Computed values

formula, space group, system, expt., functional, average volume per atom [Å^3/atom]
Ba3Pd2O5, Immm, -, -, r²SCAN, 16.9
BiOI, R-3m, no spin, BiOI (P4/nmm): volume 24.16 Å³/atom (diffraction), r2SCAN+rVV10, 25.4